Computed values

crystal	space group	case	experiment	method	computed VBM–CBM gap [eV]
PuAl3	Pm-3m	+1.5% biaxial strain in the (001) plane	-	r2SCAN	0.0
MoS3	Pnma	-	-	r2SCAN+rVV10	0.8
RbCaTiBr6	C2/c	-	-	HSE06	2.7
rock-salt LiI	-	-	band gap 6.1 eV (NaCl structure)	HSEsol	5.3
AgCuAl2S4	I-4	-	-	DD-r2SCANH with spin-orbit coupling	3.5
Ba₄BiInO₈	Cmmm	-	-	HSE06	2.6
AuSn5Sb4	I4/mmm	(100) surface, 4.2 Å film	-	HISS	0.0
Mg3CdTe4	P-4m2	-	Mg3CdTe4 (alloy, F-43m): band gap 2.8 eV (film)	HSE06	2.8
Zn₀.₆₂₅Be₀.₃₇₅SiN₂	Pna2₁	random alloy	-	HSE06	5.7
NbMo₃CN₃	P3m1	+2.4% biaxial strain parallel to (0001), zero out-of-plane strain	-	LDA	0.0
AgMnTiSe₄	C2/m	lattice fixed to that of AgMnTiS₄	-	PBEsol	0.0
Ca2Ru2Si2C	C2/m	-	-	HSE06	0.0
orthorhombic Cd₂SnO₄	-	+2.4% biaxial strain parallel to (100), zero out-of-plane strain	-	HSE06	1.9
Rb₂Cu₂TiS₄	P4₂/mcm	-	optical gap 2.19 eV (at an unstated temperature, from optical measurements)	r2SCAN	1.9
CsIO₃	Pmn2₁	-	CsIO3 (R3m): band gap 4.2 eV (powder)	evGW0@r2SCAN	5.3
InSb-I	-	uniaxially strained by +1.2% along [110]	unstrained InSb (zincblende, F-43m): band gap 0.18 eV (298 K)	HISS+SOC	0.4
TlAgMnCl₅	P1̄	-	-	HSE06	0.6
Pb₂CdSnTe₄	Cmmm	-	-	HSE06	0.0
MnPd2In	Fm-3m	+3% biaxial strain in the (001) plane	-	LDA (VWN)	0.0
ordered In₀.₅Ga₀.₂₅Al₀.₂₅As₀.₇₅P₀.₂₅	Cm	(001) biaxial strain, ε = +2%	-	HSE06	1.1
Ca₂P₂Se₆	P2₁/c	-	-	HSE06	3.2
HfCo₂Si₂	I4/mmm	-	-	LDA	0.0
monoclinic ZnWO₄	-	uniaxially strained by +1.2% along [001]	-	evGW0@r2SCAN	4.9
Na₂PbCeSe₄	P2/m	-	-	r2SCAN+rVV10	0.4
SrYAg₂	P4/mmm	lattice fixed to that of SrCaAg₂	-	HSEsol	0.0
NaAs3O4Br2	Amm2	on the lattice of NaSb3O4Br2	-	HSE06	1.5
anduoite (RuAs₂)	-	r2SCAN-optimized structure	optical gap 0.8 eV (300 K, direct, approximate)	QSGW	0.9
RbHgAlF₆	P312	-	-	HSE06	5.3
LiK2BiF6	R-3	-	-	HISS	6.8
Cu₃AuO₂	I4₁32	-	-	r2SCAN+U	0.8
C₂₁H₁₂OS₂	P2/c	-	-	HSE06	1.4
Ag₂MgSiSe₃S	Pc	-	-	r2SCAN	1.9